First-principles data

compound & space group & case & theory & remark & result & measured \\
\hline
monoclinic InSbSe & Cm & 2D form, 1-layer-thick film & HSE03 & - & computed direct band gap 2.144 eV & - \\
Ruddlesden-Popper dibarium stannate & - & sheared by +3% between the [001] and [100] axes & HSE06 & - & computed direct band gap 4.802 eV; E(ε) − E(0) 2.116 meV per atom; shearing stress 1.382 GPa & - \\
Zr2NiS4 & Cm & (010) surface, 7.3 Å film & HSE06 & - & computed direct band gap 1.393 eV & - \\
trigonal Rb2NaCoH6 & P-3m1 & sheared by +3.6% between the [0001] and [1-100] axes & mBJ & - & computed direct band gap 4.361 eV & - \\
YbH4P2 & I41/amd & - & HSE06 & 4f levels left out & computed direct band gap 2.936 eV; hole eff. mass (directional harmonic avg.) 0.657 m_e & - \\
orthorhombic BaSrZnP2 & Cmc21 & - & r2SCAN & - & computed direct band gap 1.089 eV & - \\
Ba3V2O8 & R-3m & at 12 GPa & B1WC & - & computed direct band gap 5.576 eV & Ba3V2O8 (rhombohedral, R-3m) at ambient pressure: optical gap 4.0 eV (fundamental absorption boundary, optical absorption) \\
rhombohedral In2PbI6 & R3 & - & HSE06 & - & computed direct band gap 1.850 eV; hole eff. mass (directional harmonic avg.) 2.579 m_e & - \\
double perovskite Ba2ScSbO6 & - & (001) plane strained biaxially by +0.75% & r2SCANh+SOC & - & computed direct band gap 5.081 eV & unstrained Ba2ScSbO6 (Fm-3m): band gap 4.2 eV (powder, diffuse reflectance) \\
monoclinic In2HfSe3 & P21/m & - & HISS+SOC & - & computed direct band gap 0.866 eV; hole eff. mass (directional harmonic avg.) 0.241 m_e & - \\
orthorhombic aluminium oxybromide (AlOBr) & Pmmn & - & rVV10 & - & computed direct band gap 4.044 eV & - \\
Li3BiS4 & I-42m & - & GW (G₀W₀@r2SCAN) & - & computed direct band gap 2.620 eV & - \\